Simulation summary

Task: estimate the GGA-PBEsol result for Br$_{2}$CaI$_{2}$K$_{2}$ (Cm) (remark: doubtful).
Answer: hole effective mass (harmonic mean over directions) 1.493 m₀

Q: What does LDA give for C6H8O4 (P-1)?
A: The hole effective mass (harmonic mean over directions) is 3.746 m₀.

Task: estimate the vdW-DF-C09 result for PtS$_{5}$SeSn$_{2}$ (Cm).
Answer: hole effective mass (harmonic mean over directions) 0.627 m₀

Q: What does LDA give for BiLi$_{2}$Rb (Fm$\bar{3}$m)?
A: The hole effective mass (harmonic mean over directions) is 0.135 m₀, the Hill-averaged shear modulus G$_{H}$ is 13.63 GPa, the Hill Young's modulus E$_{H}$ is 34.55 GPa, the C$_{11}$ is 58.20 GPa and the C$_{12}$ is 8.08 GPa.

When Ba2MnS3 (Pnma) is measured, the ordered moment is 3.38 μB (orthorhombic Pnma, single crystal, for Mn, 4 K, single-crystal neutron diffraction).
Task: estimate the GGA-PBEsol result for Ba$_{2}$MnS$_{3}$ (Pnma) (remark: not the ground state).
Answer: hole effective mass (harmonic mean over directions) 0.734 m₀ and largest local magnetic moment (spin contribution) 3.802 Bohr magnetons

Q: What does GLLB-SC give for As$_{4}$Ca (P2$_{1}$/c)?
A: The hole effective mass (harmonic mean over directions) is 0.782 m₀.

Task: estimate the r²SCAN result for AsAu$_{2}$Cs$_{3}$PRb (Pm).
Answer: hole effective mass (harmonic mean over directions) 1.085 m₀

Task: estimate the SCAN result for KLaO$_{6}$Sn$_{2}$ (P4/mmm) (uniaxial strain ε = +1.2% along [100]) (remark: doubtful).
Answer: hole effective mass (harmonic mean over directions) 1.955 m₀